DFT results

Task: estimate the BEEF-vdW result for a (100) film of ScPd7Ge2 (thickness t ≈ 8 Å (ordered-cell indices), Ni substitution at the outermost Pd sites) (remark: doubtful: the cells may differ in a second way, such as a distortion that only some of them made, so their differences needn't come from the stated change).
Answer: density of states within about 0.2 eV of the Fermi level 0.546 states/eV per atom

Task: estimate the r2SCAN + SOC result for electrons in CuIn3Sb2Te2 (space group P-4m2) (remark: The undoped crystal's own electrons and holes change the coefficient by 10 μV/K or more up to 10¹⁸ per cm³ at 600 K and up to 10¹⁹ at 900 K, and the second set's often at heavier doping and lower temperature too. Those values hang on the gap, and on giving electrons and holes the same relaxation time. r2SCAN usually makes a gap too narrow).
Answer: highest power factor over relaxation time (with a coefficient of at least 100 microvolt per K, 600 K) 11 ×10¹⁰ W/(m K² s)

Q: What does r2SCAN+rVV10 give for Na2NpGeTe4 (space group P2/m)?
A: The field gradient Vzz (Ge) is 2.35 ×10²¹ V/m², the field gradient's asymmetry (Ge) is 0.31, the quadrupole coupling size (Ge) is 11.1 MHz and the highest NQR line (Ge) is 1.84 MHz.

Task: estimate the r2SCAN result for Sr2PdPuO6 (space group R-3).
Answer: hole mass (in the ab plane) 0.54 m_e and hole mass (along c) 1.5 m_e

Q: What does SevenNet-0 (machine-learned potential) give for Co2AlSi (space group P4/mmm)?
A: The volume is 11.2 Å³/atom.

Q: What does LDA give for InSb2Te4 (space group R-3m)?
A: The density of states within about 0.2 eV of the Fermi level is 0.421 states/eV per atom.

Q: What does r2SCAN give for LiAmO2 (space group Pnma)?
A: The mean Bader charge (Li) is 0.88 e, the mean Bader charge (Am) is 1.99 e and the mean Bader charge (O) is -1.44 e.

Task: estimate the N12 result for In3Al3N2As4 (space group P3m1).
Answer: density of states within about 0.4 eV of the Fermi level 0.066 states/eV per atom

Task: estimate the r2SCAN result for the (101) surface of CoAs (space group Pnma) (ending in As over Co2As).
Answer: outer atoms move out from slab middle (As) -0.03 Å

Task: estimate the PET-OMat-S (machine-learned potential) result for CoRu7 (space group Fm-3m).
Answer: shear modulus (Hill average) 164.6 GPa, Young's modulus (Hill average) 413.2 GPa, elastic constant C11 422.4 GPa, elastic constant C12 211.1 GPa, elastic constant C44 221.5 GPa and Poisson's ratio (Hill average) 0.255

Q: What does PBEsol+SOC give for HoCoC (space group P42/mmc)?
A: The magnetic moment is 1.37 μB/atom.

Task: estimate the r2SCAN result for BaAuZn2Ga (space group Imm2).
Answer: volume 22.4 Å³/atom

Q: What does r2SCAN give for Fe4NiGa2 (space group R-3m) (remark: metallic, and in good metals electrons carry most of the heat)?
A: The bulk over shear modulus is 2.12, the longitudinal sound speed is 5.60 km/s, the transverse sound speed is 3.01 km/s, the mean sound speed is 3.36 km/s, the Debye temperature is 437 K and the minimum lattice thermal conductivity is 1.2 W/(m K).

Q: What does SCAN give for TaCl3 (space group C2/m)?
A: The theoretical least direct gap is 0.56 eV.

Q: What does HSE06 give for Ba3Ga2Sb4 (space group C2/c)?
A: The theoretical least direct gap is 0.90 eV, the theoretical band gap with spin-orbit coupling is 0.66 eV and the theoretical least direct gap with spin-orbit coupling is 0.79 eV.

Q: What does r2SCAN+rVV10 give for BiO(NO3) (space group Aem2)?
A: The energy above hull is 43 meV/atom, the cohesive energy is 3.89 eV/atom, the density is 6.08 g/cm³ and the formation energy with spin-orbit coupling is -0.690 eV/atom.
Experiment gives BiO(NO3) (phase not stated) a density of 4.93 g/cm³ (298 K).

Task: estimate the LDA result for Fe2CoPd3 (space group P2/m).
Answer: formation energy 0.04 eV/atom

Task: estimate the r2SCAN+rVV10 with HSE06 band edges result for nitrogen substituting for selenium in Ag2InGaSe4 (space group I-4).
Answer: unpaired electrons (charge 0) 1 and unpaired electrons (charge -1) 0.00

Task: estimate the PBEsol result for BaPbS2 (space group Pm) (remark: doubtful).
Answer: static dielectric constant 33.9

Q: What does r2SCAN+rVV10 give for Nd2(XeF2)5(AsF6)6 (space group C2/m)?
A: The elastic constant (C44) is 4.3 GPa, the elastic constant (C55) is 11.1 GPa, the elastic constant (C66) is 4.7 GPa, the elastic constant (C15) is -4.4 GPa, the elastic constant (C25) is 0.1 GPa and the elastic constant (C35) is -1.5 GPa.

Q: What does r2SCAN give for Ag3InSn2 (space group Cmcm)?
A: The width of hyperbolic range is 0.00 eV and the mean interband ε2 from 800 to 2500 nm is 49.

Task: estimate the r2SCAN+rVV10 result for In3Se2 (space group Fdd2).
Answer: formation energy -0.42 eV/atom

Task: estimate the r2SCAN result for Cs2NaAl3F12 (space group R-3m).
Answer: energy above hull 0.0 meV/atom, cohesive energy 4.99 eV/atom and density 3.82 g/cm³

Task: estimate the r2SCAN result for Ba2Mg4GaGe3 (space group P-4m2).
Answer: theoretical band gap 0.00 eV

Q: What does MACE-MPA-0 (machine-learned potential) give for Ag2Au2SnPbO4 (space group C2)?
A: The shear modulus (Hill average) is 11.88 GPa, the Young's modulus (Hill average) is 32.14 GPa, the highest zone-centre vibration of the computed cell is 458.0 cm⁻¹, the energy of mixing from AgAuPbO2 and AgAuSnO2 in the C2/c structure is -2.468 meV/atom, the Poisson's ratio (Hill average) is 0.353 and the longitudinal speed of sound in a polycrystal is 2.387 km/s.

Q: What does HSE06 give for Mg2TiO4 (space group I4/mmm)?
A: The formation energy is -2.65 eV/atom.
When Mg2TiO4 (alloy, Fd-3m) is measured, the formation enthalpy is -2163 kJ/mol, or -3.203 eV/atom (298 K, quoted from thermochemical tables).

Q: What does PET-OMat-S (machine-learned potential) give for Ti6MnSb2 (space group P-62m)?
A: The volume is 17.5 Å³/atom.

Q: What does PBEsol give for Na2ScInBr6 (space group R3)?
A: The elastic Debye temperature is 135.8 K.

Q: What does r2SCAN give for Ca3Ga2Si3O12 (space group Ia-3d)?
A: The electron density of states mass is 0.44 m_e, the effective density of conduction states at 300 K is 7.4e+18 per cm³, the distance to the next conduction band is 0.91 eV, the hole mass is 7.4 m_e, the hole density of states mass is 10 m_e and the effective density of valence states at 300 K is 8.4e+20 per cm³.

Task: estimate the r2SCAN result for the (100) facet of ScCr6Ge6 (space group Amm2) (Ge-terminated, with 3 Cr beneath).
Answer: work function 4.90 eV

Q: What does PBEsol give for CoCuAl (space group I4mm)?
A: The volume is 11.6 Å³/atom.

Task: estimate the r2SCAN+rVV10 result for RbEuPSe4 (space group P21/m).
Answer: energy above hull 4 meV/atom, cohesive energy 3.68 eV/atom and density 4.70 g/cm³